DFT results

Compound	Symmetry	Method	Estimated Stokes shift of Ce³⁺ [eV]	Estimated width of each of Ce³⁺'s two emission bands at 300 K [meV]
Sr2Si5N8	Pmn21, orthorhombic	an estimate of Ce³⁺'s light (r²SCAN+U ΔSCF and a learned potential's force constants)	0.30	224
Sr2Hf7O16	R-3, rhombohedral	an estimate of Ce³⁺'s light (r²SCAN+U ΔSCF and a learned potential's force constants)	0.19	178
barium magnesium disilicate	C2/c, monoclinic	an estimate of Ce³⁺'s light (r²SCAN+U ΔSCF and a learned potential's force constants)	0.23	203
BaSrSF2	P3m1	an estimate of Ce³⁺'s light (r²SCAN+U ΔSCF and a learned potential's force constants)	0.24	193
α-lanthanum metaborate	-	an estimate of Ce³⁺'s light (r²SCAN+U ΔSCF and a learned potential's force constants)	0.37	246